1. P1 Pd1 Sc1 [Pnma, orthorhombic]: r²SCAN optical dielectric constant (real part, 633 nm) 15, imaginary part of the dielectric function at 633 nm 22
2. Mn2 S4 Tl2 Zr1 [C2/m, monoclinic]: r²SCAN Fermi-level density of states g(E$_{F}$) in the presence of SOC 0.26 per eV per atom
3. γ-CuI [F-43m]: LDA V/N 26.2 Å³ per atom; vs lab value: volume = 27.74 Å³/atom (diffraction)
4. Be1 Mg4 Se5 [I-4, tetragonal]: MGGAC hole conductivity effective mass (directional harmonic mean) 0.611 m_e
5. Ni1 Pt3 Rh4 [I4/mmm, tetragonal]: r²SCAN C11 379 GPa, C12 203 GPa, C13 195 GPa, C33 350 GPa, C44 146 GPa, C66 147 GPa
6. antifluorite Na2S [Fm-3m], Ce on Na's site: r²SCAN with HSE06 band edges (remark: further charges may be stable) zero-phonon line energy E$_{ZPL}$ for capture of a hole by the defect with charge +1 2.50 eV, reorganisation energy λ for hole capture by a centre of charge +1 0.38 eV, avg. phonon energy (h⁺ capture at q = +1) 34 meV, lower limit on the Huang–Rhys factor for hole capture by a center of charge +1 11.2, ΔE$_{b}$ (classical, nonradiative hole capture, q = +1) 2.97 eV, E$_{em}$ (radiative h⁺ capture, initial charge +1) 2.12 eV
7. Cu1 Ga2 Pd6 [P4$_{2}$/mnm, tetragonal]: r²SCAN unscreened free-electron (Drude) plasma energy 5.42 eV, minimum Drude plasma frequency over polarization directions 5.06 eV, plasmonic quality factor −ε$_{1}$/ε$_{2}$ at 633 nm 0.45, percentage of solar radiation absorbed by an opaque slab 34 %, daylight transmittance of a 10 nm film 27 %, spectral extent of optical hyperbolicity 0.00 eV
8. Co1 Fe2 Ti3 [P4/mmm, tetragonal]: r²SCAN lightness in the CIE L*a*b* color space 78, redness (a*) 2, yellowness (b*) 1, C* 2